Computed values

At the r2SCAN+rVV10 level, monoclinic molybdenum tetrachloride (MoCl₄) (space group P2/m) shows a ΔHf of -1.13 eV/atom. When MoCl4 (phase not stated) is measured, the formation enthalpy is -479 kJ/mol (298 K).
At the optB88-vdW level, Sb_Se in trigonal MoReS₃Se (space group P3m1) (1 of 4 replaced) (remark: doubtful: it includes the strain energy of another functional's geometry) shows a substitution energy of 0.00 eV.
According to DFT (LDA), tetragonal MgZn₂O₃ (space group I4/mmm) (uniaxial ε_[001] = -2.25%, ε⊥ = 0) has an E_strained − E_unstrained of 5.117 meV/atom and a uniaxial stress σ (positive in tension) of -7.770 GPa.
At the DFT-r2SCAN level, tetragonal ScRe (space group P4/nmm) (spin-paired calculation) shows a crystallographic density Dx of 9.89 g/cm³, a cohesive energy of 5.94 eV/atom and a DOS at EF of 0.55 per eV per atom.
At the DFT-PBE level, tetragonal Y₂Fe (space group I4/mcm) shows a ΔHf of 0.09 eV/atom.
At the WC level, Pd (space group Fm-3m) (+2.25% biaxial strain in the (001) plane) shows an average volume per atom of 14.9 Å³ per atom. Experimentally, unstrained Pd (Fm-3m) has a volume of 14.71 Å³/atom (diffraction).
At the r2SCAN+U level, orthorhombic LiCrGeO₄ (space group Imma) shows a crystallographic density Dx of 4.68 g/cm³ and an E_compound − E_competing phases of -35 meV/atom. Measurements on LiCrGeO4 (spinel, Fd-3m) find a density of 4.72 g/cm³ (X-ray density).
According to DFT-r2SCAN, trigonal HfTi₂N₃ (space group P3̄m1) has a density of electronic states g(E) within roughly 0.2 eV on either side of the Fermi level of 0.360 states/eV per atom.